formula & space group & system & functional & volume [Å³/atom] & experiment \\
\hline
Pd$_{6}$CuAuIn$_{2}$ & P$\bar{1}$, #2 & (001) plane strained biaxially by -1.6% & HSE06 hybrid DFT & 15.6 & - \\
V$_{4}$C$_{3}$O & Cmmm, #65 & - & r2SCAN+rVV10 & 9.0 & - \\
ZrPd5Si & P4/mmm & - & r2SCAN meta-GGA & 15.7 & - \\
ε-tantalum(III) nitride & P$\bar{6}$2m, #189 & uniaxial [1$\bar{1}$00] strain of +2% & DFT (PBEsol) & 11.4 & unstrained TaN (P-62m): volume = 11.34 Å³/atom (diffraction) \\